Simulation summary

Within DFT-r2SCAN, Cu2CdGeSe3S in Cm, monoclinic is found to have a specific heat capacity at constant volume cV (T = 298 K) of 0.324 J/(g K).
Within DFT-r2SCAN, RbLi6BiO6 in R-3m, rhombohedral is found to have a pressure coefficient of the band gap dE_g/dP of 57.6 meV/GPa, a calculated hydrostatic deformation potential of the gap (dE_g/dlnV) of -5.14 eV, a calculated slope of the minimum direct gap vs. ln(V/V0) of -5.14 eV and a bulk modulus (K) of 89.2 GPa.
Within r2SCAN+rVV10 with HSE06 band edges, a tin vacancy in cadmium tin phosphide chalcopyrite is found to have a (2+/+) double donor level above the valence band of 0.08 eV, a (2+/+) double donor level below the conduction band of 1.12 eV, a (+/0) donor level above the valence band of 0.30 eV and a donor ionization energy (+/0) of 0.90 eV.
YMg6Zn6 in Immm, orthorhombic was studied in DFT-r2SCAN, where its interband ε2 at 0.5 eV equals 92, its interband ε2 at 0.75 eV equals 72, its interband ε2 at 1 eV equals 54, its interband ε2 at 1.25 eV equals 45, its interband ε2 at 1.5 eV equals 48 and its interband ε2 at 2 eV equals 30.
Within DFT-r2SCAN, thallium arsenic selenide in R3m, rhombohedral is found to have a powder d_eff of 73.3 pm/V, a d_max for E(2ω) ∥ E(ω) of 94.8 pm/V and a Miller's ratio of 0.084 pm/V.
KV2(PO4)3 in Cc, monoclinic was studied in r2SCAN+U, where its magnetic moment per atom equals 0.1 Bohr magnetons per atom.
Tl2ThAs2O6 in C2/m, monoclinic was studied in r2SCAN+rVV10, where its energy above the convex hull equals 68 meV/atom, its atomization energy per atom equals 5.06 eV atom⁻¹, its theoretical density equals 6.86 g/cc and its spin-orbit-corrected formation energy per atom equals -1.912 eV atom⁻¹.
A nitrogen vacancy in cubic antiperovskite Ca3PN was studied in r2SCAN with HSE06 band edges (remark: further charges may be stable; The perfect crystal gains by a distortion that a defect or a carrier set off in another calculation, so it is probably unstable at 0 K, and these numbers are for the undistorted form), where its (2+/+) double donor level above the valence band equals 0.91 eV, its (2+/+) double donor level below the conduction band equals 0.72 eV, its (+/0) donor level above the valence band equals 1.62 eV and its donor ionization energy (+/0) equals 0.00 eV.
Within GW (G₀W₀@r2SCAN), La2GeI2 in R-3m, rhombohedral is found to have a calculated energy band gap of 0.7 eV.
AuSn2Bi in P2_1/m, monoclinic was studied in WC (remark: doubtful: it includes the strain energy of another functional's geometry), where its formation energy equals -0.1 eV atom⁻¹.
Within DFT-r2SCAN, scandium aluminate in Cmc2_1, orthorhombic is found to have a magnetic moment per atom of 0.0 Bohr magnetons per atom.
V2Fe3Rh3 in Pmmm, orthorhombic was studied in DFT-r2SCAN, where its plasma energy ħω_p equals 4.08 eV, its Fermi velocity vF (rms) equals 3.34 ×10⁵ m/s, its product of electrical resistivity ρ and carrier mean free path λ equals 11.1 ×10⁻¹⁶ Ω m², its minimum plasma energy ħω_p equals 3.65 eV, its maximum plasma frequency equals 4.61 eV and its ρ0λ along the best axis equals 8.74 ×10⁻¹⁶ Ω m².
Within HSE03+SOC, YZr2N3 in P-3m1 is found to have a density of states within about 0.2 eV of the Fermi energy of 0.242 states/eV per atom.
Mg4TaRh5 in P4/mmm, tetragonal was studied in DFT-r2SCAN, where its number of 5d electrons per tantalum atom in filled states equals 3.8, its centroid of the occupied Ta 5d PDOS (EF = 0) equals -3.91 eV, its number of 4d electrons per rhodium atom in filled states equals 8.7 and its centroid of the occupied Rh 4d PDOS (EF = 0) equals -2.34 eV.
GeP2S6 in R3, rhombohedral was studied in HSE06 with spin–orbit coupling, where its Seebeck coefficient S of the undoped material at 900 K equals -278 uV/K.
Sr2RhSi in R3m, rhombohedral was studied in r2SCAN+rVV10, where its reflectance (λ = 450 nm) equals 54 %, its reflectance (λ = 550 nm) equals 47 %, its reflectance (λ = 633 nm) equals 65 % and its reflectance (λ = 650 nm) equals 64 %.
Within SevenNet-0 (machine-learned potential), β-WB in Cmcm is found to have an average volume per atom of 11 Å3/atom. When WB (I41/amd) is measured, the volume is 10.27 Å³/atom (diffraction).
Ca3HfCrO7 in I4mm, tetragonal was studied in DFT-PBEsol, where its magnetic moment per atom equals 0.2 Bohr magnetons per atom.
Within DFT-PBEsol, Ca4PCl5 in C2/m, monoclinic (under uniaxial strain of -2% in the [100] direction) is found to have a calculated energy band gap of 1.8 eV.
P on S's site in Ba2TiS4 in Pnma (site 4c at 0.19 0.25 0.4) was studied in DFT-HSE06, where its (3+/2+) triple donor level above the valence band equals 0.88 eV, its (3+/2+) triple donor level below the conduction band equals 2.07 eV, its (2+/+) double donor level above the valence band equals 1.00 eV, its (2+/+) double donor level below the conduction band equals 1.96 eV, its (+/-) transition level above the valence band equals 1.47 eV and its (+/-) transition level below the conduction band equals 1.48 eV.
Within PET-OMat-S (machine-learned potential), Zr10NbW in P-1, triclinic is found to have a softest optical mode frequency at q = 0 (negative if unstable) of 36.06 cm^-1.
Within r2SCAN+rVV10 with HSE06 band edges, Li on Cd's site in HgCd2Te3 in Cmc21 (in the growth that favours it most) is found to have a formation energy at the VBM for charge state +1 of 1.15 eV, a formation energy at the VBM for charge state 0 of 0.71 eV and a formation energy at the VBM for charge state -1 of 0.75 eV.
Y2CoGa4Ge2 in I4/mmm, tetragonal was studied in DFT-r2SCAN, where its closest Co–Ga contact distance equals 2.43 Å, its closest Ga–Ge contact distance equals 2.86 Å and its closest Y–Ge contact distance equals 2.94 Å.
Within r2SCAN shifted to the HSE06 gap, Rb3GdF6 in C2 is found to have a photon energy at which the direct absorption coefficient reaches 1 μm⁻¹ of 8.31 eV, a calculated onset energy in excess of the band gap Eg of 0.42 eV, a photon energy at which the direct absorption coefficient reaches 10 μm⁻¹ of 9.25 eV, an α at 589 nm (direct transitions only) of 0.00 per μm and a theoretical maximum power conversion efficiency of a 0.5 μm thick solar cell from direct absorption of 0.0 %.